Simulation summary

| crystal | space group | system | theory | remark | result | measured |
|---|---|---|---|---|---|---|
| SnPdSr4 | C2/c | - | r2SCAN | - | states at the Fermi level 0.55 per eV per atom | - |
| NbYS4 | I4_1/a | - | PBEsol | - | lowest optical phonon at the zone centre (negative if imaginary) 36.62 cm⁻¹ | - |
| GaSe | Pnnm | - | HSE06 | - | calculated smallest direct gap 2.191 eV; median energy of the optical transitions 4.476 eV | GaSe (2H epsilon layered hexagonal, P-6m2): smallest direct gap = 2.02 eV (300 K, optical absorption) |
| AgHf | P4/nmm | - | PBEsol+SOC | - | plasma energy 4.5 eV; root mean square Fermi speed 0.52 ×10⁶ m/s; states of both spins at Fermi level 0.54 per eV per atom; electron phonon coupling lambda 0.25; transport electron phonon coupling 0.26; phonon energy below which half of the transport coupling lies 12 meV | - |
| PuBaTl2Br8 | P2/m | - | r2SCAN+rVV10 shifted to the HSE06 gap | - | refractive index at long wavelengths 2.21; electronic permittivity 4.88; refractive index at 589 nm 2.04; birefringence at long wavelengths 0.252; birefringence at 589 nm 0.288; onset of direct absorption at 1 per μm 1.15 eV | - |
| Al2MnTe4 | P-42m | - | r2SCAN+rVV10 | - | bulk over shear modulus 2.05; longitudinal sound speed 3.58 km/s; transverse sound speed 1.95 km/s; mean sound speed 2.17 km/s; Debye temperature 205 K; minimum lattice thermal conductivity 0.42 W/(m K) | - |
| Ru3Ge7 | Im-3m | wavelength: 555, thickness: 200 | PBEsol | - | yellowness b* -9; chroma C* 9; share of sunlight that a flat surface absorbs 47 %; transmittance of daylight through a film 200 nm thick 0.00 %; width of the hyperbolic range of photon energy 0.00 eV; contrast of the reflectance between polarisations at 555 nm 0 points | - |
| Ti2ZrN4 | Cmcm | n-type conduction | r2SCAN+SOC | The undoped crystal's own electrons and holes change the coefficient by 10 μV/K or more up to 10²⁰ per cm³ at 300 K, up to 10²¹ at 600 K and up to 10²¹ at 900 K, and the second set's often at heavier doping and lower temperature too. Those values, of which some even have their sign reversed, hang on the overlap, and on giving electrons and holes the same relaxation time. r2SCAN can close a real gap. HSE06 gives these bands no gap | Seebeck coefficient at 300 K (doping 1e+18 per cm³) 2 μV/K; Seebeck coefficient at 300 K (doping 1e+19 per cm³) 2 μV/K; Seebeck coefficient at 300 K (doping 1e+20 per cm³) 2 μV/K; Seebeck coefficient at 300 K (doping 1e+21 per cm³) -17 μV/K | - |
| CdAg2GeS4 | I-4 | - | HSE06 with spin-orbit coupling where it matters, at 300 K | - | density-of-states mass of the holes in HSE06 3.59 mₑ | - |
| IrHCl4 | C2/c | - | r2SCAN+rVV10 shifted to the HSE06 gap | - | refractive index at 589 nm (along b) 1.95; refractive index at 589 nm (at 20° from a) 2.01; refractive index at 589 nm (at 26° from c) 2.11 | - |
| 3C-SiC | F-43m | Mn on Si's site, in the growth that favours it most | r2SCAN with HSE06 band edges | - | formation energy with Fermi level in mid gap 2.08 eV | - |
| PrPt | Pnma | - | r2SCAN | - | lattice constant a 7.441 Å; lattice constant b 4.602 Å; lattice constant c 5.754 Å | - |